Calculated properties

With DFT-r2SCAN, we obtain for NiPtZn$_{3}$Sn$_{2}$ (#194) (remark: metallic, and in good metals electrons carry most of the heat) a bulk over shear modulus of 2.51, a longitudinal sound speed of 4.35 km/s, a transverse sound speed of 2.22 km/s, a mean sound speed of 2.49 km/s, a Debye temperature of 288 K and a minimum lattice thermal conductivity of 0.74 W/(m K). With r²SCAN+rVV10, we obtain for Ca$_{6}$RhPt (#38) a states at the Fermi level of 0.54 per eV per atom. Calculations on SrPt$_{2}$Al$_{2}$ (#129) with DFT-r2SCAN yield an absorption of a small sphere in water (400 to 700 nm) of 31 μm²/μm³ and an absorption of a small sphere in water (700 to 1350 nm) of 4.7 μm²/μm³. Calculations on PbO (lead monoxide) (#225) with optPBE-vdW yield a shear modulus (Hill average) of 38.40 GPa, a Young's modulus (Hill average) of 100.5 GPa, an elastic constant C11 of 157.3 GPa, an elastic constant C12 of 53.17 GPa, an elastic constant C44 of 31.26 GPa and a Poisson's ratio (Hill average) of 0.309. Calculations on NaAlSe$_{2}$ (#140) with DFT-PBEsol yield a volume of 22.4 Å³ per atom. Measurements on NaAlSe2 (C2/c) find a volume of 24.88 Å³/atom (diffraction). Calculations on Ti3AlN (Cmcm) with DFT-r2SCAN yield a product of λ and the phonons' mean square energy in r2SCAN, with any correction for spin-orbit coupling of 412 meV² and a logarithmic mean energy of the phonons that couple in r2SCAN, with any correction for spin-orbit coupling of 29.1 meV. Calculations on PtN$_{2}$O$_{2}$ (#166) with DFT (LDA) yield an electron effective mass of 2.48 electron masses. Calculations on W$_{2}$Ru$_{3}$Ir$_{3}$ (#6) with DFT-r2SCAN yield a permittivity at 633 nm (ε1) of 18 and a permittivity at 633 nm (ε2) of 36.